{"compound": "monolayer PbI₂/W(111)", "method": "r2SCAN+rVV10", "WF of the contact [eV]": 4.29}
{"compound": "a-In₄₀O₆₀ (at.%)", "system": "Pd substituting for In, average over sites", "method": "HSE06", "remark": "this method missed its lab check; a learned potential made the glass; only 1 of 6 sites gave a value", "ε_vert(+1→0) − E_VBM [eV]": 3.10, "E_CBM − ε_vert(+1→0) [eV]": -0.90}
{"compound": "chromium tetraphosphide (CrP₄)", "space_group": "C2/c", "method": "PBEsol", "lattice parameter a [Å]": 5.148, "unit-cell parameter b [Å]": 10.646, "cell parameter along the c axis [Å]": 5.623, "unit cell parameter beta [°]": 110.13, "expt.": "a = 5.191, b = 10.76, c = 5.771 Å (on the paper's own axes)"}
{"compound": "Ca2Ag3AuGa4", "space_group": "P-4m2", "method": "r2SCAN", "shear modulus of elasticity [GPa]": 19.4, "tensile modulus [GPa]": 53.3, "Poisson's ratio ν": 0.37, "volumetric mass density [g cm⁻³]": 7.14, "B [GPa]": 68.9, "A_U": 0.37}
{"compound": "C₈H₈CaO₈", "space_group": "P1̄", "method": "HSE06", "computed bandgap [eV]": 3.17}
{"compound": "ytterbium copper silicide (YbCu₂Si₂)", "space_group": "I4/mmm", "method": "r2SCAN", "small-sphere absorption in water over the 400–700 nm range [μm²/μm³]": 19, "small-sphere absorption in water over the 700–1350 nm range [μm²/μm³]": 7.9}
{"compound": "magnesium peroxide (MgO₂)", "space_group": "Pa3̄", "system": "F substituting for O", "method": "r2SCAN with HSE06 band edges", "remark": "further charges may be stable", "unpaired-electron count n_unp at a net charge of 0": 1, "unpaired-electron count n_unp at a net charge of -1": 0.00}
{"compound": "a-InGaZnO₄", "system": "Pb_In center", "method": "HSE06", "remark": "this method missed its lab check; a learned potential made the glass; only 3 of 6 sites gave a value; often inside a band", "spread (1σ) across sites of the vertical defect level above E_v for charge +1 to 0 [eV]": 0.21}
{"compound": "V₂Li₃O₄F₂", "space_group": "P2₁/m", "method": "r2SCAN+U", "m_h* (∥ a) [m_e]": 1.1, "hole effective mass along [010] [m_e]": 2.8}
{"compound": "Ga₂SrTe₂Se₂", "space_group": "Cccm", "method": "r2SCAN+rVV10", "elastic modulus c44 [GPa]": 9.1, "elastic modulus c55 [GPa]": 22.3, "elastic modulus c66 [GPa]": 20.6}
{"compound": "LaIrZn intermetallic", "space_group": "Pnma", "method": "r2SCAN", "elastic modulus c11 [GPa]": 145, "elastic modulus c12 [GPa]": 81.6, "elastic modulus c13 [GPa]": 69.6, "elastic modulus c22 [GPa]": 139, "elastic modulus c23 [GPa]": 98.8, "elastic modulus c33 [GPa]": 140}
{"compound": "Rh₅InGa₄ intermetallic", "space_group": "P4/mmm", "method": "r2SCAN", "per-atom electron population of the occupied Ga(4s) states": 1.0, "band center ε_4s − E_F of occupied Ga states [eV]": -8.12, "per-atom electron population of the occupied Ga(4p) states": 2.0, "band center ε_4p − E_F of occupied Ga states [eV]": -4.73}
{"compound": "BaSnTeO6", "space_group": "P312", "method": "r2SCAN shifted to the HSE06 gap", "static refractive index n(0)": 1.78, "high-frequency dielectric constant ε_∞": 3.18, "real refractive index (589 nm)": 1.81, "double refraction at long wavelengths": 0.027, "Δn at 589 nm": 0.029, "constringence": 44}
{"compound": "ScZr2Fe", "space_group": "Immm", "method": "r2SCAN", "cell volume per atom [Å3/atom]": 19.9}
{"compound": "tripotassium sodium disulfate (K₃Na(SO₄)₂)", "space_group": "P3̄m1", "system": "(101̄0)-oriented surface, terminated by half a layer of KNa over 2 O, from the bulk band edges", "method": "HSE06", "surface ionization potential (IP) [eV]": 6.20}
{"compound": "sodium mercury oxide (Na₂HgO₂)", "space_group": "I4/mmm", "system": "T = 300 K", "method": "r2SCAN", "cubic anharmonic force as a percentage of the harmonic force at classical thermal displacements": 20, "four-phonon percentage of the total scattering rate of heat-carrying phonons": 14, "percentage contribution of tunneling to thermal conductivity": 3}